Computed values

## RaHfAs₂ [R3̄m]
r2SCAN+rVV10 results
imaginary dielectric function ε2 (interband only) at 0.5 eV: 4.1
imaginary dielectric function ε2 (interband only) at 0.75 eV: 7.1
imaginary dielectric function ε2 (interband only) at 1 eV: 11
imaginary dielectric function ε2 (interband only) at 1.25 eV: 16
imaginary dielectric function ε2 (interband only) at 1.5 eV: 16
imaginary dielectric function ε2 (interband only) at 2 eV: 12

## silver tetrathiophosphate [Pmn2₁], (100)-plane biaxial strain: -1%
optB88-vdW results
calculated minimum direct band gap: 1.097 eV
measured: unstrained Ag3PS4 (Pmn21): optical gap 2.43 eV (at room temperature, by diffuse reflectance)

## amorphous Al3O3N, C on N's site, mean over sites
HSE06 hybrid DFT results
remark: this method failed its lab check in oxides; a learned potential made the glass
effective correlation energy U_eff at q = +1: 0.63 eV
effective correlation energy U_eff at q = 0: 0.34 eV

## MgNi6As4 [P-6m2]
r2SCAN meta-GGA results
remark: metallic, and in good metals electrons carry most of the heat
bulk-to-shear modulus ratio: 4.04
vl: 5.14 km/s
transverse sound velocity: 2.22 km/s
average acoustic velocity: 2.51 km/s
Debye temperature θD: 315 K
κL,min: 0.95 W/mK